Calculated properties

## C4H14N2O10Te2V2 [P2_1/c, no. 14]
r2SCAN+U+rVV10 results
Vzz(N): 2.15 ×10²¹ V/m²
quadrupole asymmetry parameter for nitrogen: 0.15
magnitude of the N quadrupole coupling constant: 1.06 MHz
highest NQR transition frequency for N: 0.836 MHz
Vzz(V): 4.46 ×10²¹ V/m²
quadrupole asymmetry parameter for vanadium: 0.77

## ScWC2 [R-3m, no. 166]
DFT-r2SCAN results
average imaginary part of the interband relative permittivity (800–2500 nm): 15

## Ca3Zn3Ga [C2/m, no. 12]
DFT-r2SCAN results
imaginary dielectric function ε2 (interband only) at 3 eV: 6.5
imaginary dielectric function ε2 (interband only) at 5 eV: 3.9

## cubic hafnium(IV) nitride [I-43d, no. 220]
DFT (LDA) results
theoretical energy band gap: 1.01 eV
measured: band gap 2.05 eV (soft X-ray absorption and emission spectroscopy)

## Fm-3m Co(100)/P-3m1 Hf2N2S(01-11) stack
r2SCAN+rVV10 with HSE06 band edges results
remark: this method failed a lab check: a barrier's change between two metals on one substrate
n-type Schottky barrier: 0.35 eV
p-type Schottky barrier: 1.40 eV

## HfNbSn [I4/mmm, no. 139]
DFT-r2SCAN results
imaginary dielectric function ε2 (interband only) at 3 eV: 15
imaginary dielectric function ε2 (interband only) at 5 eV: 9.4

## CuAuZn6 [P-1, no. 2]
DFT-r2SCAN results
N(EF) with SOC: 0.23 per eV per atom

## scandium monogermanide [Immm, no. 71]
DFT-r2SCAN results
real permittivity ε′ at 633 nm: 3.4
imaginary permittivity ε″ at 633 nm: 21

## Im-3m Nb(100) on I41md NbP(001), fit 2
r2SCAN+rVV10 results
minimum distance across the interface d_min: 2.67 Å

## BaBi4Cu3O12 [Im-3, no. 204]
DFT-r2SCAN results
unsigned on-site spin magnetic moment (Cu, w/ SOC): 0.47 Bohr magnetons

## AlGaN2(10-10)–Ta2Si interface
DFT-r2SCAN results
interfacial energy γ: 1.49 J/m2

## IrSbAs [P2_1/c, no. 14]
r2SCAN+SOC results
spin-splitting energy ΔE (VB): 0.00 meV
valence-band spin-splitting constant: 0.00 eV Å
conduction band spin-splitting energy: 0.00 meV
CB spin-splitting coefficient α: 0.00 eV Å

## AgCu2Se2 [P2_1/c, no. 14]
r2SCAN+rVV10 results
net magnetization: 0.00 μB/atom

## RbSiTe2 [I4/mcm, no. 140]
DFT-PBEsol results
volume per atom: 32.2 Å³ per atom

## zircon-type ScPO4 [I41/amd], holes
HSE06+SOC results
peak relaxation-time-normalized power factor at 300 K: 9.3 ×10¹⁰ W/(m K² s)
peak relaxation-time-normalized power factor at 600 K: 34 ×10¹⁰ W/(m K² s)
peak relaxation-time-normalized power factor at 900 K: 55 ×10¹⁰ W/(m K² s)

## Zr6AuSb2 [P-62m, no. 189]
DFT-r2SCAN results
compression modulus: 122 GPa

## Y2Fe3Al [R-3m, no. 166]
PBEsol+DMFT results
largest paramagnetic-state d-shell local moment at long times: 1.527 Bohr magnetons
largest instantaneous d-electron local moment: 2.258 Bohr magnetons
ratio of the quasiparticle effective mass to the band mass: 3.650

## BaCuFeAmO5 [P4mm, no. 99]
r2SCAN+U shifted to the HSE06 gap results
long-wavelength limit of the optical refractive index n∞: 2.53
electronic dielectric constant: 6.41
refractive index at 589 nm: 3.59
long-wavelength refractive-index anisotropy: 0.538
birefringence value (Δn) at λ = 589 nm: 1.664
direct absorption onset at α = 1 μm⁻¹: 2.07 eV

## Sc4Co [I4/m, no. 87], ε_biax = +1% in the (100) plane
MACE-MPA-0 (machine-learned potential) results
lowest optical phonon frequency at Γ (imaginary shown as negative): 95.33 cm^-1

## V4GaSn [P4/mmm, no. 123]
DFT-r2SCAN results
reflectivity for light of wavelength 450 nm: 56 %
reflectivity for light of wavelength 550 nm: 54 %
reflectivity for light of wavelength 633 nm: 54 %
reflectivity for light of wavelength 650 nm: 55 %

## Ca3AuZn3 [C2/m, no. 12]
DFT-r2SCAN results
N(EF) with SOC: 0.63 per eV per atom

## Mg2Ga5Al2 [P-1, no. 2]
DFT-r2SCAN results
volume-normalised absorption cross-section of a small spherical particle in water over 400–700 nm: 6.2 μm²/μm³
volume-normalised absorption cross-section of a small spherical particle in water over 700–1350 nm: 1.8 μm²/μm³

## La2ZnPdO6 [P2_1/c, no. 14], electron carriers
r2SCAN+SOC results
thermoelectric power at 900 K and a carrier density of 1e+18 cm⁻³: -762 μV/K
thermoelectric power at 900 K and a carrier density of 1e+19 cm⁻³: -564 μV/K
thermoelectric power at 900 K and a carrier density of 1e+20 cm⁻³: -366 μV/K
thermoelectric power at 900 K and a carrier density of 1e+21 cm⁻³: -174 μV/K

## Hg2OS [I-42d, no. 122]
DFT-r2SCAN results
crystal density: 8.631 g cm⁻³
average nearest-neighbor distance: 2.351 Å
unit-cell edge length a: 5.556 Å
lattice parameter c: 11.20 Å
⟨d⟩ from the Hg site to its 2 NNs: 2.281 Å

## CsLiBaI4 [P21/m]
r2SCAN+rVV10 results
energy above the convex hull: 22 meV per atom
cohesive energy (E_coh): 3.28 eV per atom
crystal density: 4.35 g cm⁻³
formation energy with SOC: -1.775 eV per atom

## BaSrZr2As4O16 [C2/m, no. 12], under +2.4% shear between [010] and [001]
DFT-r2SCAN results
average nearest-neighbor distance: 1.800 Å
distance from strontium to the closest atom in its first coordination shell: 2.648 Å
maximum first-shell Sr–neighbour separation r_max: 2.678 Å

## MoIr2 [Cmcm, no. 63]
HISS+SOC results
theoretical energy band gap: 0.00 eV

## Ba3Sr3Sb4As2 [P-62m], 121Sb Mössbauer spectrum
r2SCAN+rVV10 results
Sb Mössbauer isomer shift with respect to InSb: 0.35 mm/s
quadrupole coupling eQV_zz at the Sb site: -21.37 mm/s
Vzz(Sb): 48.7 ×10²¹ V/m²
quadrupole asymmetry parameter for antimony: 0.00

## NaSr2LaSe4 [P2/m, no. 10], ε_biax = -0.5% in the (001) plane
DFT-HSE06 results
theoretical energy band gap: 2.26 eV

## SnGe3SSe3 [I4mm]
DFT-r2SCAN results
directionally averaged hole effective mass (harmonic mean): 1.105 m₀
median optical excitation energy: 2.023 eV

## CsRb2Cu2Cl6 [C2/m, no. 12]
r2SCAN+U+rVV10 results
μ0M: 0.033 T
spin polarization at EF: -100 %

## Cr2Rh3Ir3 [P-6m2, no. 187]
DFT-r2SCAN results
DOS(EF): 0.89 per eV per atom